First-principles data

formula; space group; case; functional; result; lab value
CdZnI4; No. 110; -; r²SCAN+rVV10; "shear modulus 7 GPa; tensile modulus 17 GPa"; -
Ba3Sc2PuO9; No. 164; -; r2SCAN; average electron effective mass 18.00 m_e; -
MnPd4Cu3Ni; No. 42; at a pressure of 4 GPa; PBEsol; "longest Pd bond length in the first coordination shell 2.768 Å; volumetric change -2.052 %"; -
Ba6Sc2W3O18; No. 166; 300 K; r2SCAN; "a-axis lattice thermal conductivity 3.7 W m⁻¹ K⁻¹; lattice contribution to the b-axis thermal conductivity 3.7 W m⁻¹ K⁻¹; lattice thermal conductivity κl in the c direction 2.8 W m⁻¹ K⁻¹"; -
SnGe2; No. 141; (101) facet, 8.2 Å slab, dangling bonds saturated with H; HSE06; theoretical minimum direct energy gap 1.099 eV; -
Ti6Ga2BC; C2/m; -; r2SCAN; "density ρ 5.177 g/cm^3; mean distance to the closest neighbouring atom 2.252 Å; a-axis length 10.66 Å; b-axis length 3.175 Å; unit cell dimension c 8.517 Å; β angle of the conventional unit cell 90.17 deg"; -
Ra2MnNpO6; No. 225; -; r²SCAN+U; "3d orbital population per Mn atom (occupied states) 5.1; DOS-weighted average of E − E_VBM over occupied Mn 3d states -2.54 eV; 6d orbital population per Np atom (occupied states) 1.8; DOS-weighted average of E − E_VBM over occupied Np 6d states -3.95 eV; 5f orbital population per Np atom (occupied states) 3.6; DOS-weighted average of E − E_VBM over occupied Np 5f states -2.12 eV"; -
LaCu2O4; No. 15; 600 K; r2SCAN; "force from third-order IFCs as % of that from second-order IFCs at classical thermal displacements 24; percentage share of four-phonon interactions in the scattering of heat-conducting phonons 6; percentage of κ_lat carried by phonon coherences 8"; -
ThCu2P2; No. 164; -; r2SCAN; volume 18.1 Å³/atom; volume 18.18 Å³/atom (diffraction)
FeTi2NbO8; No. 12; -; r²SCAN+U; K0 221 GPa; -
Ca2AgCoN2; Pmmm; -; r2SCAN; magnetic moment per atom 0.00 Bohr magnetons per atom; -
Ra2CaWO6; Fm-3m; -; r2SCAN; "ΔE_hull 0.0 meV/atom; E_coh per atom 6.02 eV/atom; density ρ 8.34 g/cm^3; formation energy per atom including spin-orbit coupling -3.008 eV/atom"; -